Crystal  Symmetry  System  Functional  Remark  Result  measured
MgAlCrS4  Imma  -  r²SCAN  -  volume 18.8 Å3/atom  -
sodium carbodiimide  C2/m  (001) facet, terminated by Na over N, from the bulk band edges  HSE  -  surface electron affinity χ -0.56 eV  -
ScPd8Ag2  C2/m  -  r²SCAN  -  Sc-3d N(EF) per eV per Sc atom 0.18; Pd-4d N(EF) per eV per Pd atom 0.76; Ag-4d N(EF) per eV per Ag atom 0.081  -
rock-salt RbF  Fm-3m  -  GGA-PBEsol  -  a-axis lattice constant 5.611 Å  a = 5.652 Å (fcc, 298 K)
CsVF4  P2/c  -  r2SCAN+U  -  average Bader charge of Cs 0.93 e; average Bader charge of V 2.13 e; average Bader charge of F -0.77 e  -
β-cobaltous sulfate  -  -  r2SCAN+U  -  elastic compliance constant s11 at T = 0 K 7.55 1/TPa; elastic compliance constant s22 at T = 0 K 10.4 1/TPa; elastic compliance constant s33 at T = 0 K 11.1 1/TPa; elastic compliance constant s12 at T = 0 K -2.55 1/TPa; elastic compliance constant s13 at T = 0 K -3.53 1/TPa; elastic compliance constant s23 at T = 0 K -2.05 1/TPa  -
Ba2CaAl2Ge2  Immm  -  r²SCAN  -  interband contribution to ε2 at 3 eV 14; interband contribution to ε2 at 5 eV 6.1  -
RaGa4O7  Pnma  -  r²SCAN  -  volume 14.4 Å3/atom  -
Hf2VCr3  R-3m  -  r²SCAN  -  shortest Cr–Cr bond length 2.54 Å; NN V–Cr separation 2.55 Å; NN Hf–Cr separation 2.98 Å  -
NbNiSi2  P4/nmm  -  HSE12s  doubtful  lowest optical phonon frequency at Γ (imaginary shown as negative) 162.5 cm^-1  -
phosphorus(III) fluoride  Ama2  at 8 GPa  G0W0+BSE  -  electron–hole binding energy of the lowest direct excitonic state 1.919 eV; lowest optically allowed excitonic transition energy 7.803 eV; index of refraction n at a wavelength of 589 nm accounting for electron-hole attraction 1.555  -
Y3RuPt2In2Sn  Amm2  -  r²SCAN  -  5p orbital population per Sn atom (occupied states) 2.8; EF-referenced center of mass of the occupied Sn 5p partial DOS -2.97 eV  -
TiVAs  P4/nmm  (100) facet, 5.3 Å film  HSE  -  E_vac − EF 4.02 eV  -
SrY1.75In0.25O4  Pnma  randomly mixed alloy  HSE  -  bandgap calculated with spin–orbit coupling (SOC) 5.25 eV  -
Mn6SSeTe4  P3m1  -  MACE-MPA-0 (machine-learned potential)  -  elastic stiffness constant C44 11.18 GPa; νH 0.343; polycrystalline longitudinal elastic wave velocity vl 3.579 km s⁻¹; transverse wave speed cT in a polycrystalline solid 1.750 km s⁻¹; Debye temperature derived from elastic moduli 188.0 K  -
tetragonal BPO4 (100)/cubic InSb (100) interface  -  -  r2SCAN+rVV10  -  work of interfacial separation 0.20 J m-2; shortest distance across the interface 2.68 Å; interface dipole potential step ΔV -0.52 eV  -
Sr2CaWO6  P2_1/c  -  r²SCAN  -  avg. on-site spring constant k of Sr 107 N/m; avg. on-site spring constant k of Ca 175 N/m; avg. on-site spring constant k of W 597 N/m; avg. on-site spring constant k of O 192 N/m  -
boron nitride  P-6m2  -3% uniaxial strain along [1-100]  r2SCAN+rVV10  without LO-TO splitting  highest optical phonon frequency at Γ 1461 cm^-1  unstrained BN (hexagonal layered (h-BN), P63/mmc): highest zone-centre phonon 1365 cm⁻¹ (powder, Raman spectroscopy)
Al4Pu4O11  Pm  -  r²SCAN  -  net magnetic moment μ 0.00 μB per atom  -
Li8TaNb7O24  R3  O vacancy, site 9b at 0.02 0.67 0.22  r2SCAN with HSE06 band edges  further charges may be stable  (+2/+1) double donor level above the valence band 3.99 eV  -
C12H12CoN8O2  P2_1/c  -  HSE  -  theoretical band-gap energy 3.52 eV  -
Ba3Sn2Sb2  C2/m  -  r2SCAN+rVV10  -  average Bader charge of Ba 1.25 e; average Bader charge of Sn -0.51 e; average Bader charge of Sb -1.38 e  -
BaSrICl3  R3m  -  GGA-PBEsol  -  Debye temperature derived from elastic moduli 169.1 K  -
La4BiSeS2  P2/m  -  r2SCAN+rVV10  -  N(EF) including spin-orbit coupling 0.46 per eV per atom  -
PbFe2(AsO4)2(OH)2  C2/m  -  r2SCAN+U  -  1s orbital population per H atom (occupied states) 0.3; H 1s-band center vs. VBM (occupied states) -6.24 eV; 4s orbital population per As atom (occupied states) 0.5; As 4s-band center vs. VBM (occupied states) -9.00 eV; 4p orbital population per As atom (occupied states) 1.2; As 4p-band center vs. VBM (occupied states) -5.12 eV  -
CaZnOSe  P63mc  electrons  HSE06 with spin–orbit coupling  -  Seebeck coefficient α for a doping density of 1e+18/cm³ at 900 K -450 μV/K; Seebeck coefficient α for a doping density of 1e+19/cm³ at 900 K -257 μV/K; Seebeck coefficient α for a doping density of 1e+20/cm³ at 900 K -100 μV/K  -
ZnBeTe2  Pna2_1  -  r²SCAN  signs depend on the cell's orientation  SHG tensor component d33 -34.5 pm/V; SHG tensor component d32 11.5 pm/V; SHG tensor component d31 10.4 pm/V  -
YScNiRu  F-43m  -  r²SCAN  -  average volume of yttrium atoms by Bader partitioning 14.2 Å3; average volume of scandium atoms by Bader partitioning 11.1 Å3; average volume of nickel atoms by Bader partitioning 19.6 Å3; average volume of ruthenium atoms by Bader partitioning 25.9 Å3  -
Fe2NiSi  I4/mmm  -  r²SCAN  -  density of states at the Fermi level 0.34 per eV per atom  -
Mn3Sn  P6_3/mmc  -  BEEF-vdW  -  rigidity modulus μ of the isotropic aggregate 53.4 GPa; effective isotropic Young modulus Y 128 GPa; Poisson coefficient ν in the isotropic approximation 0.198; elastic stiffness constant C11 159 GPa; elastic stiffness constant C12 48.9 GPa; elastic stiffness constant C13 26.0 GPa  C13 18.1 GPa (hexagonal kagome, antiferromagnetic, single crystal, 300 K, resonant ultrasound spectroscopy)
CuAu3  P6_3/mmc  -  BEEF-vdW  doubtful: it includes the strain energy of another functional's geometry  formation energy 0.02 eV atom⁻¹  CuAu3 (phase not stated): formation enthalpy -16.1 kJ/mol, or -0.0417 eV/atom (298 K)
Sc4Ir7Ge6  Im-3m  -  r²SCAN  -  ρ 12.05 g/cm3; energy above the lowest-energy combination of other phases -109 meV per atom; cohesive energy Ec 6.18 eV atom⁻¹; N(EF) 0.38 per eV per atom  -